First-principles data

Compound  Symmetry  Case  Method  Remark  Mean atomic volume [Å^3/atom]  measured
ScHfTe3  Imm2  -  DFT-r2SCAN  -  29  -
Ga2Ti2O7  P21/c  -  DFT-r2SCAN  -  13  -
pyrite-type germanium dioxide  -  -  DFT (LDA)  -  8  GeO2 (P42/mnm): volume 9.20 Å³/atom (diffraction)
TiAu4  I4/m  +1% biaxial strain in the (001) plane  r2SCAN+rVV10+SOC  -  17  -
Lu3MoO  R-3c  -  DFT-PBEsol  -  19  -
Mg12InSn3  P4/mmm  -  DFT-r2SCAN  -  22  -
gold  -  -  DFT (LDA)  -  17  volume 16.88 Å³/atom (293 K, diffraction)
CaZnAsBr  R-3m  -  r2SCAN+rVV10  -  25  -
AuCrSe2  R3m  -  HSE12s  -  21  -
In2GeF4  I4/mmm  -  r2SCAN+rVV10  -  17  -
Ag13In3  Amm2  +1% uniaxial strain along [100]  DFT-PBEsol  -  18  -
MoPtTi  Cmmm  -  SevenNet-l3i5 (machine-learned potential)  doubtful: it relaxed to a cell whose proportions differ from the given one's by over 8%  16  -
hafnium oxide  Pmn21  spin-restricted  DFT-r2SCAN  -  11  HfO2 (P21/c): volume 11.53 Å³/atom (diffraction)
Cs2PoBr2Cl4  I4/mmm  -  rMS-RPBEl  -  44  -
potassium dimolybdate  P-1  -  r2SCAN+rVV10  -  15  volume 15.79 Å³/atom (diffraction)
In4GaP4Sb  Imm2  under 6 GPa pressure  r2SCAN+SOC  -  24  -